First-principles data

r2SCAN run on La8PdAg2 (C2/m) finished: average volume per atom = 31 Å³/atom
r2SCAN run on SnZn₁₂ (I4/mmm) finished: hyperbolic bandwidth = 0.00 eV, average interband dielectric loss factor ε″ over the 800–2500 nm band = 118
LDA run on NiRhMo (P6₃/mmc) (remark: doubtful) finished: E_f = 0.0 eV per atom
HSE06 run on SnSmF₇ (P2₁/c) (remark: 4f levels left out) finished: calculated E_gap = 7.7 eV
r2SCAN+rVV10 run on GaKCl₄ (Pnna) finished: energy above the ground-state hull = 0.0 meV per atom, cohesion energy = 3.33 eV per atom, density ρ = 2.50 g cm⁻³
r2SCAN run on SnNiLa (Pnma) finished: resistivity × MFP, worst axis = 31.8 ×10⁻¹⁶ Ω m²
r2SCAN+rVV10 run on Am₄OBr₆ (P6₃mc) finished: electron mass m* in the basal (ab) plane = 0.29 m0, m_e* along c = 0.26 m0
r2SCAN+rVV10 shifted to the HSE06 gap run on Tl2PmYSe4 (P2/m) (remark: 4f levels left out) finished: calculated E_onset − E_g = 1.12 eV, direct absorption onset at α = 10 μm⁻¹ = 3.49 eV, optical absorption coefficient for vertical transitions at a wavelength of 589 nm = 0.022 per μm, photovoltaic efficiency limit of a 0.5 μm film from direct optical transitions = 4.9 %
r2SCAN run on Al₃Ni₂Mg₂ (C2/m) finished: E_f = -0.4 eV per atom
r2SCAN+rVV10 run on La₅Sb₂ (C2/c) finished: shortest La–Sb bond length = 3.21 angstrom
HSE06 run on ZrTi3C3N (R3m), neutral Zr vacancy, 32-atom cell finished: electronic density of states near the Fermi level (within about 0.4 eV) = 0.140 states/eV per atom
r2SCAN run on BiIn₃Pt₁₂ (P4/mmm) finished: average volume per atom = 17 Å³/atom
r2SCAN+U run on BiCoO₅P (P2₁/c) finished: averaged Bi self-IFC = 212 N/m, averaged Co self-IFC = 165 N/m, averaged P self-IFC = 961 N/m, averaged O self-IFC = 290 N/m
r2SCAN with HSE06 band edges run on MgSn2O5 (Cmcm), Al on Sn's site finished: ZPL energy for electron capture by the 0 charge state = 2.17 eV, lattice relaxation energy for electron capture by the 0 charge state = 1.49 eV, mean phonon energy of the q → q − 1 electron-capture transition with q = 0 = 63 meV, lower bound on the HR factor for electron capture at charge 0 = 23.7, classical barrier for nonradiative electron capture in the 0 charge state = 0.08 eV
r2SCAN+rVV10 run on Pm3̄m KTaO₃(110)/Pnma CaSnO₃(001) interface, coincidence cell 2 finished: W_sep = 2.88 J m-2, shortest film–substrate distance = 2.00 angstrom, interface dipole potential = 0.197 eV
r2SCAN run on Zr₂NdLaO₇ (Imma) finished: average volume per atom = 14 Å³/atom
r2SCAN run on Ir₃Tm₅ (P4/ncc) finished: mean Tm Bader volume = 16.4 Å^3, mean Ir Bader volume = 31.9 Å^3
r2SCAN run on RuTi₅ (P6₃/mmc) finished: PDOS(E_F) of titanium 3d orbitals per eV per atom of Ti = 1.02, PDOS(E_F) of ruthenium 4d orbitals per eV per atom of Ru = 0.18
r2SCAN with HSE06 band edges run on AlMgLa₃S₇ (P6₃), Pr_La defect, at the allowed chemical potentials that minimize its formation energy finished: defect formation enthalpy with the Fermi energy at midgap = 0.00 eV
r2SCAN run on Al₂Mg₂SrN₄ (Cm) finished: static dielectric constant ε_0 = 14
rev-vdW-DF2 run on TaBO4 (I41/amd) finished: average volume per atom = 9 Å³/atom; vs lab value: volume = 8.82 Å³/atom (diffraction)
rSCAN run on AlGaNAs (P222₁) (remark: doubtful: it includes the strain energy of another functional's geometry) finished: E_f = -0.5 eV per atom
r2SCAN+rVV10 run on Ra4PbSe5 (I4) finished: V_zz at the Ra nucleus = -5.56 ×10²¹ V/m², electric field gradient asymmetry η at the radium nucleus = 0.74, V_zz at the Pb nucleus = -19.7 ×10²¹ V/m², electric field gradient asymmetry η at the lead nucleus = 0.00
r2SCAN run on ZnRhY₂ (P4/mmm) finished: absorptive part of the interband relative permittivity at 0.5 eV = 27, absorptive part of the interband relative permittivity at 0.75 eV = 14, absorptive part of the interband relative permittivity at 1 eV = 23, absorptive part of the interband relative permittivity at 1.25 eV = 20, absorptive part of the interband relative permittivity at 1.5 eV = 16, absorptive part of the interband relative permittivity at 2 eV = 11